Simulation summary

PtLaZn (space group P4/nmm) by MACE-MPA-0 (machine-learned potential) → minimum optical phonon frequency ω_min at the Γ point (imaginary modes negative) 60.73 1/cm
NbNa3S2Se2 (space group Fmm2) by PET-OMAD-S (machine-learned potential) → minimum optical phonon frequency ω_min at the Γ point (imaginary modes negative) 54.56 1/cm
Ga2AlAsBi2 (space group P3m1) by DFT (PBEsol) (remark: metallic, and in good metals electrons carry most of the heat; the lattice part leaves out scattering by electrons, so may be too high) → minimum optical phonon frequency ω_min at the Γ point (imaginary modes negative) 28.38 1/cm, directionally averaged lattice thermal conductivity κ_L at 300 K 6.198 W/mK, phonon thermal conductivity κ_ph in the plane normal to c at 300 K 6.628 W/mK, c-axis lattice thermal conductivity at 300 K 5.340 W/mK, direction-averaged lattice contribution to the thermal conductivity at 300 K with every element isotopically pure 6.226 W/mK
cobalt monosilicide (space group Pnma), +2.4% biaxial strain in the (001) plane by HSE06 hybrid DFT → minimum optical phonon frequency ω_min at the Γ point (imaginary modes negative) -250.8 1/cm
Y2La3Mg (space group P4/mmm), +1.5% uniaxial strain along [110] by MACE-MPA-0 (machine-learned potential) → minimum optical phonon frequency ω_min at the Γ point (imaginary modes negative) 50.25 1/cm
MoRbSO6 (space group P312) by DFT (PBEsol) (remark: doubtful) → minimum optical phonon frequency ω_min at the Γ point (imaginary modes negative) 69.16 1/cm
Sc3Na2RbSe6 (space group Cm) by HSE12 → minimum optical phonon frequency ω_min at the Γ point (imaginary modes negative) 78.24 1/cm
PdTiGe (space group F-43m) by PET-OMat-S (machine-learned potential) → minimum optical phonon frequency ω_min at the Γ point (imaginary modes negative) 202.7 1/cm
TaCa2KO5 (space group Immm) by r2SCAN meta-GGA → minimum optical phonon frequency ω_min at the Γ point (imaginary modes negative) 101.2 1/cm, mean clamped-ion dielectric constant 3.684, directionally averaged long-wavelength refractive index 1.919
TaAu (space group Cmcm) by EAM (force field) → minimum optical phonon frequency ω_min at the Γ point (imaginary modes negative) -35.17 1/cm
PtZrS3Te (space group P3m1), on the lattice of ZrHfS3Te by rVV10 → minimum optical phonon frequency ω_min at the Γ point (imaginary modes negative) 13.44 1/cm
Ga2AlP2As (space group I-4m2), at 3 GPa by r2SCAN meta-GGA → minimum optical phonon frequency ω_min at the Γ point (imaginary modes negative) 88.48 1/cm, directionally averaged lattice thermal conductivity κ_L at 300 K 36.23 W/mK, phonon thermal conductivity κ_ph in the plane normal to c at 300 K 39.98 W/mK, direction-averaged lattice contribution to the thermal conductivity at 300 K with every element isotopically pure 36.90 W/mK
Zn4Ca3BaGe4 (space group C2/m), -2.4% uniaxial strain along [001] by r2SCAN meta-GGA → minimum optical phonon frequency ω_min at the Γ point (imaginary modes negative) 58.63 1/cm
IrNiSi4 (space group R-3m) by HSE06 hybrid DFT → minimum optical phonon frequency ω_min at the Γ point (imaginary modes negative) 81.73 1/cm
Al4CuPdY2 (space group Amm2) by PET-MAD-S 1.6 (machine-learned potential) → minimum optical phonon frequency ω_min at the Γ point (imaginary modes negative) 101.1 1/cm
AlHg3La (space group I4mm) by DFT (PBEsol) → minimum optical phonon frequency ω_min at the Γ point (imaginary modes negative) 33.92 1/cm
HfFeIrIn (space group F-43m), +2.4% biaxial strain in the (110) plane, other dimensions held by DFT (PBEsol) → minimum optical phonon frequency ω_min at the Γ point (imaginary modes negative) 142.1 1/cm
ZrAu2Ga (space group I4/mmm) by DFT (PBEsol) → minimum optical phonon frequency ω_min at the Γ point (imaginary modes negative) 83.71 1/cm
NiMgO2 (space group I4_1/amd), +2% biaxial strain in the (001) plane by r2SCAN meta-GGA (remark: not the ground state) → minimum optical phonon frequency ω_min at the Γ point (imaginary modes negative) 190.1 1/cm
In4SSe (space group C2/m), +1% biaxial strain in the (001) plane by HSE06 hybrid DFT → minimum optical phonon frequency ω_min at the Γ point (imaginary modes negative) 37.86 1/cm
copper aluminum selenide (space group P4_2/m), +1.5% biaxial strain in the (001) plane by r2SCAN meta-GGA (remark: doubtful: two programs disagree under PBEsol) → minimum optical phonon frequency ω_min at the Γ point (imaginary modes negative) 51.33 1/cm
GaInIr2 (space group P4/mmm) by HSE06 hybrid DFT → minimum optical phonon frequency ω_min at the Γ point (imaginary modes negative) 68.80 1/cm
Sn2GeSi (space group R3m) by DFT-LDA → minimum optical phonon frequency ω_min at the Γ point (imaginary modes negative) 45.35 1/cm
w-boron monoarsenide, +0.5% biaxial strain in the (10-10) plane by DFT (PBEsol) → minimum optical phonon frequency ω_min at the Γ point (imaginary modes negative) 130.6 1/cm, directionally averaged lattice thermal conductivity κ_L at 300 K 903.1 W/mK, phonon thermal conductivity κ_ph in the plane normal to c at 300 K 969.9 W/mK, c-axis lattice thermal conductivity at 300 K 769.4 W/mK, direction-averaged lattice contribution to the thermal conductivity at 300 K with every element isotopically pure 1024 W/mK [experiment: BAs (zincblende, F-43m): thermal conductivity = 1000 W/(m K) (single crystal, grown by chemical vapor transport); unstrained BAs (F-43m): thermal conductivity = 1160 W/(m K) (295 K, time-domain thermoreflectance); unstrained BAs (cubic, F-43m): thermal conductivity = 1300 W/(m K)]